Simulation summary

DFT (LDA) predicts that rhombohedral HgCoS2 (space group R-3m) (remark: without LO-TO splitting) has a highest Γ-point phonon frequency of 407 cm^-1. PET-OMAD-S (machine-learned potential) predicts that Mg3CdZn4S8 (space group P3m1) (remark: without LO-TO splitting) has a highest Γ-point phonon frequency of 411 cm^-1. DFT-HSE06 gives monoclinic Cu2CdSiSeTe3 (space group Cm) (remark: without LO-TO splitting) a highest Γ-point phonon frequency of 385 cm^-1. DFT-r2SCAN gives B4P3Sb (space group P3m1) (remark: without LO-TO splitting) a highest Γ-point phonon frequency of 800 cm^-1. DFT-r2SCAN gives monoclinic BaIn2ZrF8 (space group P2/m) (remark: has imaginary modes; without LO-TO splitting) a highest Γ-point phonon frequency of 550 cm^-1. Measurements on InAs (P63mc) find a highest zone-centre phonon of 217.2 cm⁻¹ (nanostructure, 78 K, Raman scattering). DFT (LDA) predicts that 2H-InAs (remark: without LO-TO splitting) has a highest Γ-point phonon frequency of 221 cm^-1. Measurements on CdTe (F-43m) find a highest zone-centre phonon of 141 cm⁻¹ (Raman scattering). DFT-PBEsol gives CdTe (remark: without LO-TO splitting) a highest Γ-point phonon frequency of 142 cm^-1. PET-MAD-S 1.6 (machine-learned potential) gives cubic MgNbCu4 (space group F-43m) (remark: without LO-TO splitting) a highest Γ-point phonon frequency of 347 cm^-1. MACE-MPA-0 (machine-learned potential) gives orthorhombic Ta3Ru4Cu (space group Pmmm) (remark: without LO-TO splitting) a highest Γ-point phonon frequency of 226 cm^-1. DFT-PBEsol predicts that TiAl3-type Pd3In (space group I4/mmm) (+1% biaxial strain in the (110) plane) (remark: without LO-TO splitting) has a highest Γ-point phonon frequency of 202 cm^-1. DFT-r2SCAN predicts that trigonal Be3CdZn2Se6 (space group P3m1) (remark: without LO-TO splitting) has a highest Γ-point phonon frequency of 550 cm^-1. DFT-PBEsol predicts that rhombohedral Ba2BiSbO6 (+2% biaxial strain in the (0001) plane, other dimensions held) (remark: without LO-TO splitting) has a highest Γ-point phonon frequency of 616 cm^-1. DFT-PBEsol predicts that hexagonal CaRh3GaGe (space group P-6m2) (remark: without LO-TO splitting) has a highest Γ-point phonon frequency of 299 cm^-1. PET-OMat-S (machine-learned potential) gives cubic Sc3YO (space group Pm-3m) (at 0.5 GPa) (remark: without LO-TO splitting) a highest Γ-point phonon frequency of 250 cm^-1. SevenNet-0 (machine-learned potential) predicts that tetragonal Sr2RhFeSn2 (space group P-4m2) (remark: not the ground state; without LO-TO splitting) has a highest Γ-point phonon frequency of 192 cm^-1. DFT-PBEsol gives NbAuMg (space group P63/mmc) (remark: without LO-TO splitting) a highest Γ-point phonon frequency of 295 cm^-1. MACE-MPA-0+D3(BJ) (machine-learned potential) predicts that monoclinic KAl2NbO6 (space group C2/c) (remark: without LO-TO splitting) has a highest Γ-point phonon frequency of 875 cm^-1. DFT-r2SCAN predicts that rhombohedral VRuCoSi3 (space group R3m) (+2% biaxial strain in the (0001) plane) (remark: without LO-TO splitting) has a highest Γ-point phonon frequency of 349 cm^-1. DFT-r2SCAN predicts that trigonal PbAc3Ga5O14 (space group P321) (remark: without LO-TO splitting) has a highest Γ-point phonon frequency of 747 cm^-1. r²SCAN+U gives LaMn2O5 (space group Pbam) (remark: without LO-TO splitting) a highest Γ-point phonon frequency of 666 cm^-1. PET-OMAD-S (machine-learned potential) gives monoclinic Mg5Sn2 (space group C2/m) (remark: without LO-TO splitting) a highest Γ-point phonon frequency of 240 cm^-1. DFT-r2SCAN gives orthorhombic Mg5STe4 (space group Imm2) (remark: without LO-TO splitting) a highest Γ-point phonon frequency of 331 cm^-1. PET-OMat-S (machine-learned potential) predicts that cubic Co3PdMn4 (space group Im-3m) (remark: without LO-TO splitting) has a highest Γ-point phonon frequency of 303 cm^-1. DFT-PBEsol predicts that PtB2 (space group Pmmn) (remark: without LO-TO splitting) has a highest Γ-point phonon frequency of 755 cm^-1.